When amorphous silicon calcium lanthanum oxide (Ca/(Si+Ca+La) = 0.35, La/(Si+Ca+La) = 0.11) is calculated with r2SCAN+rVV10 (remark: a learned potential made the glass), the lattice vibrational entropy at 300 K is 2.10 k_B per atom and the zero point energy EZP is 85.3 meV/atom.
We ran r2SCAN meta-GGA on Pd2CrSe2 (Ibam) and found that its formation energy relative to the convex hull is 196 meV/atom, its cohesive energy Ec is 3.66 eV/atom, its DOS at the Fermi level is 0.30 per eV per atom, its γ_band is 3.55 mJ/(mol K²) and its volumetric mass density is 8.24 g/cm^3.
We ran r2SCAN meta-GGA on tetragonal ordered In₀.₅Ga₀.₅Sn (P4/mmm, tetragonal) and found that its formation energy relative to the convex hull is 184 meV/atom, its cohesive energy Ec is 2.76 eV/atom, its DOS at the Fermi level is 0.47 per eV per atom, its γ_band is 2.22 mJ/(mol K²), its volumetric mass density is 6.99 g/cm^3 and its formation energy with SOC is 0.187 eV/atom.
When monoclinic Sr₃Zn₈Ga₃ (C2/m, monoclinic) is calculated with r2SCAN meta-GGA, the formation energy relative to the convex hull is 78 meV/atom, the cohesive energy Ec is 2.12 eV/atom, the DOS at the Fermi level is 0.36 per eV per atom, the γ_band is 12.0 mJ/(mol K²) and the volumetric mass density is 5.92 g/cm^3.
We ran PBEsol+DMFT on cubic nickel disilicide (NiSi2) (Fm-3m, cubic) (-2.25% biaxial strain in the (110) plane) and found that its γ is 2.115 mJ/(mol K²).
When monoclinic Zr₃NiGe₃ (C2/m, monoclinic) is calculated with r2SCAN meta-GGA, the formation energy relative to the convex hull is 10 meV/atom, the cohesive energy Ec is 5.62 eV/atom, the DOS at the Fermi level is 0.46 per eV per atom, the γ_band is 7.63 mJ/(mol K²) and the volumetric mass density is 7.50 g/cm^3.
When orthorhombic Mg₃ZrPt₄ (Pmma, orthorhombic) is calculated with r2SCAN meta-GGA, the formation energy relative to the convex hull is 7 meV/atom, the cohesive energy Ec is 5.17 eV/atom, the DOS at the Fermi level is 0.26 per eV per atom, the γ_band is 4.88 mJ/(mol K²), the volumetric mass density is 11.96 g/cm^3 and the formation energy with SOC is -0.948 eV/atom.
When monoclinic Lu(CH₃ON)₂(HCO₂)₃ (C2, monoclinic) is calculated with r2SCAN meta-GGA, the vibrational contribution to the entropy at 50 K is 35 J/(mol K), the vibrational contribution to the entropy at 100 K is 115 J/(mol K), the vibrational contribution to the entropy at 200 K is 260 J/(mol K), the vibrational contribution to the entropy at 298 K is 368 J/(mol K), the vibrational contribution to the entropy at 600 K is 618 J/(mol K) and the vibrational contribution to the entropy at 1000 K is 852 J/(mol K).
When orthorhombic Sc₃NiAs₂ (Pnma, orthorhombic) is calculated with PBEsol+DMFT at 600 K with a fixed double counting, the DMFT magnetic-ion character of the band-edge states (lesser of the two edge values, 0 if there is no gap or a broad band defines it) is 0.00 % and the electronic heat capacity coefficient by DMFT is 11.28 mJ/(mol K²).
We ran r2SCAN meta-GGA on hexagonal SmCo₃Ga₂ (P6/mmm, hexagonal) and found that its vibrational contribution to the entropy at 50 K is 19.2 J/(mol K), its vibrational contribution to the entropy at 100 K is 67.8 J/(mol K), its vibrational contribution to the entropy at 200 K is 149.4 J/(mol K), its vibrational contribution to the entropy at 298 K is 204.0 J/(mol K), its vibrational contribution to the entropy at 600 K is 306.0 J/(mol K) and its vibrational contribution to the entropy at 1000 K is 381.6 J/(mol K).
We ran r2SCAN+rVV10 on Mn3AlTe6 (Pm) and found that its vibrational contribution to the entropy at 50 K is 79 J/(mol K), its vibrational contribution to the entropy at 100 K is 185 J/(mol K), its vibrational contribution to the entropy at 200 K is 330 J/(mol K), its vibrational contribution to the entropy at 298 K is 423 J/(mol K), its vibrational contribution to the entropy at 600 K is 594 J/(mol K) and its vibrational contribution to the entropy at 1000 K is 720 J/(mol K).
When monoclinic ruthenium dioxide (RuO2) (C2/m, monoclinic) is calculated with PBEsol+DMFT, the γ is 7.125 mJ/(mol K²). As measured, RuO2 (P42/mnm) has a Sommerfeld coefficient of 5.13 mJ/(mol K²) (from 1.1 to 10 K, from the heat capacity, on a single crystal).
We ran r2SCAN meta-GGA on monoclinic La₂Fe (C2/m, monoclinic) and found that its formation energy relative to the convex hull is 176 meV/atom, its cohesive energy Ec is 4.00 eV/atom, its DOS at the Fermi level is 0.95 per eV per atom, its γ_band is 6.69 mJ/(mol K²) and its volumetric mass density is 6.18 g/cm^3.
When amorphous SiN (atomic ratio Si:N = 67:33, 2.723 g/cm3) is calculated with r2SCAN+rVV10 (remark: a learned potential made the glass), the lattice vibrational entropy at 300 K is 1.77 k_B per atom and the zero point energy EZP is 86.9 meV/atom.
When orthorhombic europium(III) fluoride (EuF3) is calculated with r2SCAN meta-GGA, the heat capacity Cv at 50 K is 15.2 J/(mol K), the heat capacity Cv at 100 K is 43.6 J/(mol K), the heat capacity Cv at 200 K is 75.6 J/(mol K), the heat capacity Cv at 298 K is 87.2 J/(mol K), the heat capacity Cv at 600 K is 96.4 J/(mol K) and the heat capacity Cv at 1000 K is 98.4 J/(mol K). In experiments on it, the heat capacity is 99.6 J/(mol K) (orthorhombic, 298.15 K).
We ran r2SCAN meta-GGA on tetragonal TiNbNi₂ (P4/mmm, tetragonal) and found that its formation energy relative to the convex hull is 90 meV/atom, its cohesive energy Ec is 5.35 eV/atom, its DOS at the Fermi level is 0.81 per eV per atom, its γ_band is 7.68 mJ/(mol K²) and its volumetric mass density is 7.80 g/cm^3.
When rhombohedral ZrTiVMn₃ (R3m, rhombohedral) is calculated with PBEsol+DMFT at 600 K with a fixed double counting, the DMFT magnetic-ion character of the band-edge states (lesser of the two edge values, 0 if there is no gap or a broad band defines it) is 0.00 % and the electronic heat capacity coefficient by DMFT is 50.4 mJ/(mol K²).
When rhombohedral Ba₂Pt₃O₈ (R-3m, rhombohedral) is calculated with r2SCAN meta-GGA, the vibrational contribution to the entropy at 50 K is 29 J/(mol K), the vibrational contribution to the entropy at 100 K is 83 J/(mol K), the vibrational contribution to the entropy at 200 K is 187 J/(mol K), the vibrational contribution to the entropy at 298 K is 277 J/(mol K), the vibrational contribution to the entropy at 600 K is 472 J/(mol K) and the vibrational contribution to the entropy at 1000 K is 630 J/(mol K).
We ran r2SCAN meta-GGA on orthorhombic TaRuPdPt (Pmmm, orthorhombic) and found that its formation energy relative to the convex hull is 55 meV/atom, its cohesive energy Ec is 6.51 eV/atom, its DOS at the Fermi level is 0.67 per eV per atom, its γ_band is 6.32 mJ/(mol K²), its volumetric mass density is 16.15 g/cm^3 and its formation energy with SOC is -0.503 eV/atom.
We ran r2SCAN meta-GGA on Cu2Al3 with Fe on 2 of 8 Cu sites and found that its volume change vs. the unreacted elements is 1.34 %, its enthalpy of formation is -0.244 eV/atom and its energy with respect to the most stable combination of other phases is -0.025 eV/atom.
When cubic HfRuCoAl (F-43m, cubic) is calculated with DFT (PBEsol), the lowest q = 0 optical phonon frequency ν_opt (minus sign if imaginary) is 197.2 1/cm, the average linear CTE at 300 K is 7.233 ppm/K, the mode-averaged Grüneisen parameter at T = 300 K is 1.643, the CP(T = 300 K) is 92.60 J/(mol K) and the absolute entropy at 298.15 K is 110.64 J/(mol K).
When Fe2CoAl2Ga2 (Fmmm) (-3% biaxial strain in the (001) plane) is calculated with PBEsol+DMFT, the γ is 7.161 mJ/(mol K²).
When tetragonal ordered ZrPdCuIn₀.₅Ga₀.₅ (P-4m2, tetragonal) is calculated with r2SCAN meta-GGA, the formation energy relative to the convex hull is 43 meV/atom, the cohesive energy Ec is 4.61 eV/atom, the DOS at the Fermi level is 0.35 per eV per atom, the γ_band is 3.32 mJ/(mol K²) and the volumetric mass density is 8.95 g/cm^3.
We ran r2SCAN meta-GGA on amorphous Co–Nb–B (65 at.% Co, 16 at.% Nb and 19 at.% B) (remark: a learned potential made the glass) and found that its lattice vibrational entropy at 300 K is 3.10 k_B per atom and its zero point energy EZP is 47.0 meV/atom.
We ran r2SCAN meta-GGA on monoclinic Pd₃Zn₇ (C2/m, monoclinic) and found that its formation energy relative to the convex hull is 21 meV/atom, its cohesive energy Ec is 2.66 eV/atom, its DOS at the Fermi level is 0.30 per eV per atom, its γ_band is 7.0 mJ/(mol K²) and its volumetric mass density is 9.25 g/cm^3.
We ran PBEsol+DMFT on the (110) surface of cubic TiFeCoGa (F-43m, cubic) (8.1 Å film) and found that its γ is 14.980 mJ/(mol K²).
When tetragonal Ra₃Nb₂S₇ (I4/mmm, tetragonal) is calculated with r2SCAN+rVV10, the formation energy relative to the convex hull is 18 meV/atom, the cohesive energy Ec is 5.17 eV/atom, the DOS at the Fermi level is 0.23 per eV per atom, the γ_band is 6.4 mJ/(mol K²), the volumetric mass density is 5.91 g/cm^3 and the formation energy with SOC is -1.828 eV/atom.
We ran r2SCAN meta-GGA on tetragonal YZr₂In (P4/mmm, tetragonal) and found that its formation energy relative to the convex hull is 127 meV/atom, its cohesive energy Ec is 4.69 eV/atom, its DOS at the Fermi level is 0.88 per eV per atom, its γ_band is 8.32 mJ/(mol K²) and its volumetric mass density is 6.62 g/cm^3.
When Zr6Fe2Zn (Immm) is calculated with r2SCAN meta-GGA, the formation energy relative to the convex hull is 122 meV/atom, the cohesive energy Ec is 5.01 eV/atom, the DOS at the Fermi level is 0.76 per eV per atom, the γ_band is 16.20 mJ/(mol K²) and the volumetric mass density is 6.77 g/cm^3.
We ran r2SCAN meta-GGA on NbVMn2 (Fm-3m) (remark: doubtful: a missing or small moment may come from starting with too little spin, or none) and found that its lowest q = 0 optical phonon frequency ν_opt (minus sign if imaginary) is 248.1 1/cm, its average linear CTE at 300 K is 5.872 ppm/K, its mode-averaged Grüneisen parameter at T = 300 K is 1.477, its CP(T = 300 K) is 90.68 J/(mol K) and its absolute entropy at 298.15 K is 95.44 J/(mol K).
We ran r2SCAN meta-GGA on tetragonal ZrTi₂Cu (P4/mmm, tetragonal) and found that its formation energy relative to the convex hull is 89 meV/atom, its cohesive energy Ec is 4.74 eV/atom, its DOS at the Fermi level is 0.85 per eV per atom, its γ_band is 8.00 mJ/(mol K²) and its volumetric mass density is 6.05 g/cm^3.
We ran r2SCAN meta-GGA on orthorhombic ScPd₂Zn₁₀ (Fmmm, orthorhombic) and found that its formation energy relative to the convex hull is 76 meV/atom, its cohesive energy Ec is 2.35 eV/atom, its DOS at the Fermi level is 0.41 per eV per atom, its γ_band is 12.7 mJ/(mol K²) and its volumetric mass density is 7.69 g/cm^3.